Values from experiment

- CaGa (Cmcm, 8 atoms per cell, diffraction): conventional cell volume (lab-measured) 210.5 Å³
- Zr4C2S2 (hexagonal, P63/mmc, 8 atoms per cell): conventional cell volume (lab-measured) 120.4 Å³
- TbAgSb2 (P4/nmm, Z = 2, polycrystal, quoted from Sologub et al.): conventional cell volume (lab-measured) 192.1 Å³
- Li2Yb5B3O13 (P21/m, 46 atoms per cell, diffraction): conventional cell volume (lab-measured) 535.8 Å³
- C4H5O2N3 (Pnma, Z = 4, 293 K, diffraction): conventional cell volume (lab-measured) 573.9 Å³
- W10O29 (P2/m, Z = 2, diffraction): conventional cell volume (lab-measured) 1066 Å³
- Gd2SiTeO4 (Pbcm, Z = 4, 153 K, diffraction): conventional cell volume (lab-measured) 481.5 Å³
- CO (P213, Z = 4, X-ray diffraction): conventional cell volume (lab-measured) 179.4 Å³
- Ir4Ge5 (P-4c2, 36 atoms per cell, X-ray diffraction): conventional cell volume (lab-measured) 577.2 Å³
- LiInI4 (P21/c, 24 atoms per cell, diffraction): conventional cell volume (lab-measured) 961.1 Å³
- BaMoO4 (H0_4 type, I41/a, 24 atoms per cell): conventional cell volume (lab-measured) 396.8 Å³
- Ba2ZnReO6 (Fm-3m, 40 atoms per cell, 295 K, powder X-ray diffraction): conventional cell volume (lab-measured) 534.4 Å³
- C7H6ClNO5 (P-1, Z = 2, 118 K, diffraction): conventional cell volume (lab-measured) 433 Å³
- UAu2Si2 (tetragonal ThCr2Si2 type, I4/mmm, Z = 2, single crystal, 30 K, single-crystal neutron diffraction): conventional cell volume (lab-measured) 181 Å³
- BaNb2O6 (C2221, Z = 8, diffraction): conventional cell volume (lab-measured) 990.6 Å³
- CoCr2O4 (H1_1 (spinel type), Fd-3m, Z = 8, diffraction): conventional cell volume (lab-measured) 580.1 Å³
- Ti (omega, P6/mmm, 3 atoms per cell, polycrystal, metastable phase retained after 11 GPa shock, high purity, neutron diffraction): conventional cell volume (lab-measured) 52.21 Å³
- RaF2 (CaF2 type, Fm-3m, Z = 4, X-ray diffraction): conventional cell volume (lab-measured) 259.7 Å³
- Mg24Dy5 (β, cubic, I-43m, Z = 2, equilibrium precipitate in aged Mg-Dy alloy): conventional cell volume (lab-measured) 1436 Å³
- Hf2Au (I4/mmm, Z = 2, diffraction): conventional cell volume (lab-measured) 121.1 Å³
- Pr2Se2O (P21/c, Z = 4, diffraction): conventional cell volume (lab-measured) 466.2 Å³
- ErTeAs (Pnma, Z = 4, 153 K, diffraction): conventional cell volume (lab-measured) 291.2 Å³
- PrO2 (fluorite type (C1), Fm-3m, 12 atoms per cell): conventional cell volume (lab-measured) 156.6 Å³
- LuBe13 (NaZn13 type, Fm-3c, Z = 8): conventional cell volume (lab-measured) 1054 Å³